Computed values

* Ir₃LaCaLi in No. 160: r2SCAN theoretical band-gap energy 0.00 eV
* TiNd₂O₂Se₃ in No. 63: HSE06 (remark: 4f levels left out) theoretical minimum direct energy gap 0.88 eV
* orthorhombic NiTiSi: r2SCAN+rVV10 net magnetic moment μ 0.00 μB per atom
* NpAu2Ge2 in C2/m: r2SCAN density 12.57 g/cm3, cohesive energy 4.23 eV/atom, density of states at the Fermi energy 0.40 per eV per atom
* chalcopyrite silver indium telluride: r2SCAN with spin-orbit coupling coefficient of the k-linear term in the valence-band-edge spin splitting calculated with r2SCAN 0.24 eV Å, valence-band-edge valley splitting calculated with r²SCAN 0.000 meV
* Zn₅C₂Te in No. 189, ε_biax = -3% in the (0001) plane: PBE+D3 (remark: doubtful: the gap is so narrow that the bands may be crossed or inverted) theoretical smallest valence-to-conduction band gap at the same k-point 0.491 eV
* AgTe in No. 14: r2SCAN density 7.19 g/cm3, energy relative to the most stable decomposition products 44 meV/atom, cohesive energy 2.60 eV/atom [observed: AgTe (empressite, Pnma): density 7.61 g/cm³]
* hcp scandium in No. 194: PBEsol Debye temperature derived from elastic moduli 380.0 K [observed: Debye temperature 345.3 K (α, hcp, at 0 K)]
* MoWS₃Te in No. 156, selenium atom occupying a sulfur lattice site (site 5 of 6), sublattice concentration 1/18: PBE+D3(BJ) unit-cell parameter a 3.240 Å, lattice parameter c 24.92 Å, avg. dopant–NN distance (3 neighbors) 2.540 Å, lattice volume change on a per-atom basis 0.571 %
* Cr₂MnO₆ in No. 136: r2SCAN largest atom-resolved magnetic moment 2.56 μB, saturation magnetization 0.97 T, magnitude of the spin polarization at the Fermi level 100 %, energy by which FM order is favored over the best competing order 15 meV per magnetic atom
* rutile manganese dioxide: r2SCAN+U theoretical minimum direct energy gap 0.72 eV [observed: band gap 0.26 eV (β)]
* PbGeTe₂ in No. 160, temperature: 300, doping: 19: a constant relaxation time in r2SCAN n-type Seebeck coefficient S (10¹⁹ cm⁻³, 300 K, CRTA) -297 uV/K, Seebeck coefficient at room temperature and a hole concentration of 10¹⁹ cm⁻³ in the constant relaxation time approximation 358 uV/K
* Cr₂SbO₆ in No. 12: r2SCAN+U density 5.74 g/cm3, energy relative to the most stable decomposition products 5 meV/atom
* Ag₂PbS₂ in No. 164, constrained to the BaAg₂S₂ lattice: PBEsol nearest-neighbor distance averaged over all atoms 2.745 Å, avg. NN distance at the Pb site (6 neighbors) 3.041 Å
* CuSr₂LiSb₂ in No. 187: r2SCAN+rVV10 electron density-of-states effective mass 1.242 m0, minimum directional electron effective mass 0.25 m0, largest principal value of the conduction-band effective mass tensor 1.574 m0, interband spacing to the next-higher band at the electron band edge 0.36 eV, density of states effective mass of holes mdh 0.426 m0, minimum eigenvalue of the hole effective-mass tensor 0.172 m0
* AlB₂N₃ in No. 119, ε_biax = +1.6% in the (001) plane: PBEsol average volume per atom 7.4 Å³/atom
* Eu₂CaH₆ in No. 189: HSE06 largest atom-resolved magnetic moment 6.69 μB, saturation magnetization 1.39 T, energy by which FM order is favored over the best competing order 2 meV per magnetic atom
* VSr₂Sb₃O₁₂ in No. 3, nonmagnetic calculation: r2SCAN+U density 5.12 g/cm3
* InPdLu in No. 189: r2SCAN, from the optical spectrum Drude plasma frequency 4.07 eV
* Cu₃Se₂S in No. 38: r2SCAN, from the Fermi surface mean free-carrier plasma frequency ωpl 3.16 eV
* LiAlCl4 in I-4: r2SCAN net magnetic moment μ 0.00 μB per atom
* B2 AuZn in Pm-3m, at 20 GPa: CHGNet 0.3.0 (machine-learned potential) (remark: without LO-TO splitting) ω_max(Γ) 138 cm-1
* PdWZr₂ in No. 225, nonmagnetic calculation: r2SCAN+rVV10 theoretical band-gap energy 0.00 eV
* BeF2 in P6322: r2SCAN density 1.93 g/cm3, cohesive energy 5.34 eV/atom [observed: BeF2 (amorphous): density 1.986 g/cm³ (298 K); BeF2 (phase not stated): cohesive energy 5.13 eV per atom (heats of formation)]
* zinc-blende SiGe in F-43m, at 1 GPa: GFN1-xTB (tight binding) theoretical smallest valence-to-conduction band gap at the same k-point 1.851 eV
* lithium fluoride (LiF) in No. 36: HSE06 average volume per atom 11.2 Å³/atom [observed: LiF (Fm-3m): volume 8.17 Å³/atom (diffraction)]
* Lu2CI2 in R-3m: r2SCAN+rVV10 density 8.11 g/cm3, energy relative to the most stable decomposition products -56 meV/atom, cohesive energy 5.13 eV/atom
* LiZnN in F-43m, (110) surface, 8.6 Å film: PBE+D3(BJ) theoretical smallest valence-to-conduction band gap at the same k-point 0.652 eV [observed: bulk LiZnN (F-43m): band gap 1.98 eV (photoacoustic spectroscopy)]
* Bi₂Te in No. 129: r2SCAN+D4 average volume per atom 35.5 Å³/atom
* β-silver gallium oxide: r2SCAN electron density-of-states effective mass 0.25 m0, minimum directional electron effective mass 0.21 m0, largest principal value of the conduction-band effective mass tensor 0.30 m0, interband spacing to the next-higher band at the electron band edge 4.13 eV, density of states effective mass of holes mdh 19.71 m0, minimum eigenvalue of the hole effective-mass tensor 4.36 m0
* AlInPAs in No. 25, ε_biax = -1% in the (001) plane: PBEsol unit-cell parameter a 4.025 Å, b-axis lattice constant 4.051 Å, lattice parameter c 5.831 Å, density 4.327 g/cm3, nearest-neighbor distance averaged over all atoms 2.442 Å, minimum distance from Al to its nearest neighbors 2.390 Å
* TaUCsS₆ in No. 67: r2SCAN density 3.57 g/cm3, energy relative to the most stable decomposition products 257 meV/atom, cohesive energy 4.68 eV/atom